First-principles data

Crystal & Theory & Volume [Å³ per atom] & measured \\
\hline
ordoñezite (ZnSb$_2$O$_6$) & HSE06 & 11.3 & volume 11.19 Å³/atom (diffraction) \\